CrTa$_{2}$O$_{6}$ (space group P2$_{1}$/c, no. 14) by HSE06 -> theoretical band gap 1.39 eV
VPdAu$_{2}$ (space group P2$_{1}$/m, no. 11) by r2SCAN -> theoretical band gap 0.00 eV
Ti$_{8}$ON$_{7}$ (space group Fm$\bar{3}$m, no. 225) by r2SCAN -> states at the Fermi level per eV per atom of its element (Ti 3d) 0.68, states at the Fermi level per eV per atom of its element (O 2p) 0.058, states at the Fermi level per eV per atom of its element (N 2p) 0.089
La$_{3}$IrSn$_{3}$Ge$_{2}$ (space group P$\bar{6}$2m, no. 189) by r2SCAN -> states at the Fermi level per eV per atom of its element (La 5d) 0.70, states at the Fermi level per eV per atom of its element (La 4f) 0.10, states at the Fermi level per eV per atom of its element (Ir 5d) 0.63, states at the Fermi level per eV per atom of its element (Sn 5s) 0.11, states at the Fermi level per eV per atom of its element (Sn 5p) 0.27, states at the Fermi level per eV per atom of its element (Ge 4s) 0.045
KTiTaO$_{5}$ (space group Pnma, no. 62) by r2SCAN -> mean Bader charge (K) 0.88 e, mean Bader charge (Ti) 2.32 e, mean Bader charge (Ta) 2.97 e, mean Bader charge (O) -1.23 e
BeAl$_{2}$SiN$_{4}$ (space group I$\bar{4}$2m, no. 121), Ga$_{Be}$ by r2SCAN with HSE06 band edges -> transition level above valence band (+1/0) 4.62 eV, transition level below conduction band (+1/0) 0.07 eV
SrCu$_{6}$Sn$_{6}$ (space group Immm, no. 71) by r2SCAN -> mean Bader charge (Sr) 1.25 e, mean Bader charge (Cu) -0.13 e, mean Bader charge (Sn) -0.08 e
YAgSe$_{2}$ (space group P3m1, no. 156) by r2SCAN+rVV10 -> theoretical least direct gap 2.17 eV
Pu2Ti2O5S2 (space group I4/mmm) by r2SCAN -> volume 15.3 Å³/atom
crystalline Au$_{3}$Pd on an a-HfO$_{2}$ substrate, with 7 interfacial O atoms per nm² by r2SCAN with HSE06 band edges (remark: a learned potential made the glass; doubtful) -> hole barrier 1.216 eV
periclase (MgO) by PBEsol+U -> volume 9.4 Å³/atom; vs expt.: volume 9.35 Å³/atom (300 K, diffraction)
La$_{3}$LuAg$_{4}$O$_{4}$ (space group I4mm, no. 107) by r2SCAN+D3(BJ) -> density of states within about 0.4 eV of the Fermi level 0.214 states/eV per atom
Ru$_{2}$VO$_{6}$ (space group P$\bar{4}$2$_{1}$m, no. 113) by PBEsol (remark: without LO-TO splitting) -> highest zone-center phonon frequency 820 cm-1
Pd5Pt (space group Cmmm) by r2SCAN -> sizes of spin moments (with spin-orbit coupling, Pd) 0.32 μB, sizes of spin moments (with spin-orbit coupling, Pt) 0.35 μB, net spin moment (with spin-orbit coupling) 1.83 μB per formula unit
Co$_{5}$Si$_{9}$P (space group I$\bar{4}$, no. 82), spin-orbit: if heavy by r2SCAN -> resistivity at 300 K of a square wire 8 nm wide in r2SCAN, with any correction for spin-orbit coupling 23.3 μΩ cm
Cu$_{2}$MnCr$_{3}$Se$_{8}$ (space group R$\bar{3}$m, no. 166) by r2SCAN + spin-orbit coupling -> magnetic anisotropy constant -0.21 MJ/m³, magnetic anisotropy energy -0.090 meV per magnetic atom, spin magnetisation 0.47 T
ordered Mg$_{0.5}$Zn$_{0.5}$O (space group Pmmn, no. 59) by HSE06@PBE -> theoretical smallest direct gap 4.772 eV; vs expt.: Mg0.5Zn0.5O (alloy, P63mc): band gap 4.5 eV (film)
C$_{9}$H$_{18}$Cu$_{2}$N$_{7}$ (space group P$\bar{1}$, no. 2) by r2SCAN+rVV10 -> formation energy -0.07 eV/atom
paraelectric thiourea (CH$_{4}$N$_{2}$S) by r2SCAN + spin-orbit coupling -> valence spin splitting 0.00 meV, valence spin splitting coefficient α 0.00 eV Å, conduction spin splitting 0.00 meV, conduction spin splitting coefficient α 0.00 eV Å
LiNbO3-type NiPbO$_{3}$ by PET-OMat-S (machine-learned potential) (remark: doubtful: it relaxed to a cell whose proportions differ from the given one's by over 8%) -> volume 12.3 Å³/atom
Nb$_{2}$CSb MAX phase (space group P6$_{3}$/mmc, no. 194) by r2SCAN -> volume 16.0 Å³/atom
GdY15O24 (space group C2) by r2SCAN -> energy above hull 0.0 meV/atom, cohesive energy 7.21 eV/atom, density 5.19 g/cm³
YPdSb$_{2}$ (space group P4/nmm, no. 129) by SevenNet-l3i5 (machine-learned potential) -> formation energy -0.81 eV/atom
Tl$_{2}$CaCuCl$_{6}$ (space group P4/mmm, no. 123) by r2SCAN+rVV10 -> theoretical band gap with spin-orbit coupling 0.00 eV